* Be1 Br4 Cs3 I1 (space group I4/mcm): r2SCAN+rVV10 net moment 0.00 μB per atom
* Ba2 I1 P1 (space group R-3m): DFT-PBEsol lowest optical phonon at the zone centre (negative if imaginary) 57.71 cm⁻¹
* wurtzite ZnTe: optB88-vdW shear modulus (Hill average) 20.23 GPa, Young's modulus (Hill average) 53.10 GPa, elastic constant C11 73.85 GPa, elastic constant C12 37.38 GPa, elastic constant C13 27.96 GPa [measured: ZnTe (F-43m): shear modulus 23.5 GPa, Young's modulus 61.1 GPa]
* NaMoNF3 (space group Cc): hybrid DFT (HSE06) computed band gap 3.83 eV
* Fe1 H1 O5 Se1 (space group Cc): r2SCAN+U largest atomic moment 4.02 μB, magnetisation 0.00 T, lead of parallel spins over the best other order -74.1 meV per magnetic atom
* Ge1 O4 Rb2 Sr1 (space group Pc): DFT (r2SCAN) energy of formation -2.15 eV per atom
* zincblende InSb (space group F-43m), under 2 GPa: DFT-PBEsol longitudinal speed of sound in a polycrystal 3.670 km/s, transverse speed of sound in a polycrystal 1.875 km/s, elastic Debye temperature 194.5 K [measured: InSb (F-43m) at ambient pressure: longitudinal speed of sound 3.59 km/s (293 K), transverse speed of sound 1.91 km/s (293 K); InSb (zincblende, F-43m) at ambient pressure: Debye temperature 202.5 K (from elastic constants, referred to 0 K)]
* Ca1 Ga2 Te4 (space group I422): DFT (r2SCAN) highest vibration at Γ, without the longitudinal shift 236 cm⁻¹, share of the strongest infrared line in the strength of all 33 %, strength of the strongest infrared line 572 km/mol per formula unit, strength per volume of all the infrared lines 7.87 km/mol per Å³
* Mg2 Pt1 (space group Fm-3m): r2SCAN+rVV10 net moment 0.00 μB per atom
* Be1 Ge1 Sr1 (space group P6_3/mmc): DFT (r2SCAN) computed band gap 0.00 eV
* Cs1 F3 Sn1 (space group R3m): rev-vdW-DF2 density 4.60 g/cm³, energy above competing phases 32 meV/atom
* elpasolite Cs2NaYBr6 (space group Fm-3m): r2SCAN+rVV10 density 4.04 g/cm³, energy above competing phases -15 meV/atom, cohesive energy 3.70 eV/atom [measured: Cs2NaYBr6 (Fm-3m): density 3.9 g/cm³ (Ce-doped)]
* K1 Sc1 Te2 (space group R-3m): PET-MAD-S 1.6 (machine-learned potential) volume 32.5 Å³ per atom
* Be2SiO4 (space group Imma): DFT (r2SCAN) computed band gap 7.42 eV [measured: Be2SiO4 (R-3): band gap 8.5 eV (single crystal, 300 K, estimate from VUV reflection and luminescence excitation spectra)]
* Cd1 O1 (space group Fm-3m), under 8 GPa: DFT-PBEsol volume 12.4 Å³ per atom [measured: Cd1 O1 (Fm-3m) at ambient pressure: volume 12.94 Å³/atom (diffraction)]
* Cd3SiO (space group Pm-3m): DFT-PBEsol energy of formation 0.05 eV per atom